First-principles data

compound	symmetry	system	theory	remark	result	measured
DyThNi₄	Pmmm, no. 47	-	r2SCAN, harmonic, at constant volume	-	constant-volume heat capacity at 298 K (r2SCAN, harmonic approximation) 144.0 J/(mol K)	-
Ni₃RhCu₂	C2/c, no. 15	-	r²SCAN	-	energy above the hull (EAH) 58 meV per atom; cohesive energy Ec 4.47 eV per atom; electronic DOS g(EF) 1.00 per eV per atom; bare Sommerfeld coefficient 14.16 mJ/(mol K²); ρ 9.81 g/cc	-
MgScNi	-	slab model of the (001) surface, about 8 Å thick, orientation given in the ordered crystal's axes, with cadmium in place of the outermost magnesium	PBEsol+DMFT	-	γ 6.729 mJ/(mol K²)	-
Mg6Pt	Cmcm	-	r²SCAN	-	energy above the hull (EAH) 7 meV per atom; cohesive energy Ec 2.62 eV per atom; electronic DOS g(EF) 0.36 per eV per atom; bare Sommerfeld coefficient 5.95 mJ/(mol K²); ρ 3.96 g/cc; spin-orbit-corrected formation energy per atom -0.338 eV per atom	Mg6Pt (F-43m): formation enthalpy -206.5 kJ/mol (powder, 298 K, solution calorimetry)
B19 VPt	Pmma	(001) surface, 4.7 Å film	PBEsol+DMFT	-	γ 9.538 mJ/(mol K²)	-
Zr₀.₃₉Ti₀.₃₅Si₀.₂₆O₂ glass	-	-	r2SCAN+rVV10	a learned potential made the glass	vibrational entropy at 300 K 2.03 k_B per atom; zero-point energy 80.2 meV per atom	-
Co3Ga2Al2	R-3m	-	PBEsol+DMFT	-	γ 19.957 mJ/(mol K²)	-
VFe₂Ni	P4/mmm, no. 123	-	r²SCAN	-	energy above the hull (EAH) 55 meV per atom; cohesive energy Ec 4.76 eV per atom; electronic DOS g(EF) 0.51 per eV per atom; bare Sommerfeld coefficient 4.80 mJ/(mol K²); ρ 7.91 g/cc	-
La₃MgIn₂	P3̄m1, no. 164	-	r²SCAN	-	energy above the hull (EAH) 28 meV per atom; cohesive energy Ec 3.54 eV per atom; electronic DOS g(EF) 0.72 per eV per atom; bare Sommerfeld coefficient 10.20 mJ/(mol K²); ρ 5.96 g/cc	-
Ti₄GeSi₃	P2₁/m, no. 11	-	r2SCAN, quasi-harmonic to first order, at constant pressure, with the electrons' part, if any	-	CP (r²SCAN, T = 300 K) 176.0 J/(mol K)	-
WFe₂Ni	P4/mmm, no. 123	(001) biaxial strain, ε = -0.8%	PBEsol+DMFT	-	γ 16.740 mJ/(mol K²)	-
Y₂ScGaC	P4/mmm, no. 123	-	r²SCAN	-	energy above the hull (EAH) 19 meV per atom; cohesive energy Ec 5.19 eV per atom; electronic DOS g(EF) 0.13 per eV per atom; bare Sommerfeld coefficient 1.50 mJ/(mol K²); ρ 4.77 g/cc	-